| Compound | Space group | System | Functional | Result | observed |
|---|---|---|---|---|---|
| fluorite-type SnO2 | - | - | BLYP | V/N 11.7 Å³ per atom | SnO2 (P42/mnm): volume = 11.91 Å³/atom (diffraction) |
| trigonal PoSe2 | P-3m1, #164 | - | r2SCAN+rVV10 | computed VBM–CBM gap 0.56 eV | - |
| orthorhombic AuGaSe2 (gold gallium selenide) | Ibam, #72 | orbitals: Au Ga Se | r2SCAN+rVV10 | exfoliation energy per unit area 22.6 meV Å⁻²; Au s contribution to the monolayer valence band maximum 19 %; Au d character at the valence band maximum of the free-standing monolayer 52 %; Ga s contribution to the monolayer valence band maximum 0.0 %; Ga p-orbital character of the VBM in the freestanding monolayer 0.0 %; Se s contribution to the monolayer valence band maximum 0.0 % | - |
| tetragonal CsInCl4 (cesium indium chloride) | P42/nmc, #137 | - | hybrid DFT (HSE06) | computed VBM–CBM gap 5.07 eV | - |